[r²SCAN] Ba1 S1 Sr1 Te1 (R3m, No. 160): refractive index n⊥ for polarisation normal to c = 2.244, index of refraction for c-polarized light = 2.230
[r²SCAN] Pb7Br2F12 (P-6): refractive index n⊥ for polarisation normal to c = 1.946, index of refraction for c-polarized light = 2.004
[r2SCAN and r2SCAN+rVV10] copper aluminum ditelluride (I-42d, No. 122): refractive index n⊥ for polarisation normal to c = 2.937, index of refraction for c-polarized light = 2.924; vs experiment: refractive index = 3.3 (chalcopyrite)
[r²SCAN] KCu2NbS4 (Ama2): refractive index for light polarized along the a axis = 2.189, refractive index nb (E ∥ b) = 2.115, index of refraction for c-polarized light = 2.400
[r²SCAN] La1 Sc1 Se6 Y2 (R3, No. 146): refractive index n⊥ for polarisation normal to c = 2.608, index of refraction for c-polarized light = 2.603
[r2SCAN and r2SCAN+rVV10] gallium telluride (R3m, No. 160): refractive index n⊥ for polarisation normal to c = 3.052, index of refraction for c-polarized light = 2.653
[r²SCAN] As1 Be1 Ge1 P1 (I2_12_12_1, No. 24): refractive index for light polarized along the a axis = 3.222, refractive index nb (E ∥ b) = 3.218, index of refraction for c-polarized light = 3.204
[r²SCAN] Mg2 O6 Sn1 Zr1 (R3, No. 146): refractive index n⊥ for polarisation normal to c = 1.967, index of refraction for c-polarized light = 1.945
[r2SCAN and r2SCAN+rVV10] Ag2 S3 (Fdd2, No. 43): refractive index for light polarized along the a axis = 2.978, refractive index nb (E ∥ b) = 2.584, index of refraction for c-polarized light = 2.398
[r²SCAN] Ga2S3 (I41md): refractive index n⊥ for polarisation normal to c = 2.180, index of refraction for c-polarized light = 2.135
[r²SCAN] Ca1 Cu2 Se4 Si1 (I-42m, No. 121): refractive index n⊥ for polarisation normal to c = 2.664, index of refraction for c-polarized light = 2.603
[r²SCAN] MgHgTe2 (P-4m2): refractive index n⊥ for polarisation normal to c = 2.844, index of refraction for c-polarized light = 2.751
[r²SCAN] Pb2ZrTiO6 (P4mm): refractive index n⊥ for polarisation normal to c = 2.453, index of refraction for c-polarized light = 2.388; vs experiment: PbZr0.5Ti0.5O3 (alloy, P4mm): refractive index = 2.54 (film, ellipsometry at 633 nm)
[r²SCAN] CaZn3O4 (Cm): refractive index for light polarized at θ = 68° from z and φ = 180° from x = 1.986, refractive index for light polarized at θ = 22° from z and φ = 0° from x = 2.003, refractive index nb (E ∥ b) = 2.017
[r²SCAN] Al1 Cu2 In1 S4 (I-42m, No. 121): refractive index n⊥ for polarisation normal to c = 2.609, index of refraction for c-polarized light = 2.642
[r²SCAN] MgCd4S5 (R3m): refractive index n⊥ for polarisation normal to c = 2.258, index of refraction for c-polarized light = 2.245